Calculated properties

r2SCAN with HSE06 band edges predicts that Si on Ge's site in B20 RuGe (P213) (in the growth that favours it most) has a formation energy in the 0 charge state with the Fermi level at the valence band maximum of 0.11 eV.
G0W0 with spin-orbit coupling predicts that Hg2SiO4 (Fddd) has a computed VBM–CBM gap of 3.63 eV.
r2SCAN+rVV10 predicts that Rb2Ag2CaBr6 (C2/m) has a ΔEf of -1.46 eV per atom.
HSE06 gives GaS (R3m) a computed VBM–CBM gap of 2.34 eV. Experiment gives GaS (3-layer polytype, R3m) a band gap of 2.53 eV (nanostructure, optical).
PET-OMat-S (machine-learned potential) gives VZrPt2S8 (P3m1, no. 156) (remark: doubtful: it includes the strain energy of another functional's geometry) a ΔEf of -0.74 eV per atom.
r2SCAN predicts that TlBi2NbO6 (R3, no. 146) has a computed VBM–CBM gap of 3.20 eV.
HSE06 predicts that MoAlB4 (P6/mmm, no. 191) (-2.4% uniaxial strain along [1-100], other dimensions held) has a frequency of the lowest Γ-point optical mode (negative values denote imaginary frequencies) of 142.4 cm^-1.
HSE06 predicts that Li on Be's site in BeCN2 (I-42d) has a (−1/0) CTL above the VBM of 0.68 eV and a (−1/0) CTL below the CBM of 5.12 eV.
r2SCAN predicts that Ag8Te (I4/mmm) has a nearest-neighbour Ag–Ag distance of 2.84 Å and a closest Ag–Te contact distance of 3.02 Å.
HSE06 predicts that Ta4Ni3 (P6/mmm, no. 191) has a Debye temperature ΘD from the average sound velocity of 402.2 K.
HISS predicts that ordered Zr0.5Ti0.5Nb2Cd (P-4m2, no. 115) (1 + 1 superlattice) has a near-Fermi-level density of states (DOS, window half-width ≈ 0.4 eV) of 0.821 states/eV per atom.
r2SCAN with HSE06 band edges gives WB on c-BN(110) (remark: this method failed its lab check) an Ec − EF at the interface of 3.09 eV and an EF − Ev at the interface of 2.70 eV.
r2SCAN+SOC gives LiYS2 (R-3m) a valence-band spin-splitting energy of 0.00 meV, a valence-band spin-splitting coefficient α of 0.00 eV Å, a magnitude of the conduction-band spin splitting of 0.00 meV and a conduction-band spin-splitting coefficient α of 0.00 eV Å.
OFR2 gives a (11-20)-oriented Pt3Pd2Zn4 surface (P-3m1, no. 164) (4.3 Å film) a computed VBM–CBM gap of 0.00 eV.
r2SCAN+rVV10 gives P3121 GaAsO4(01-12) on P3121 GeO2(01-11), fit 2 a shortest nearest-neighbour distance across the interface of 1.76 Å.
r2SCAN+rVV10 gives C14H14AgN5O3 (P2/c, no. 13) a bandgap pressure coefficient αP of -190 meV/GPa, a computed volume deformation potential of the band gap aV of 2.84 eV and a bulk modulus of 15.0 GPa.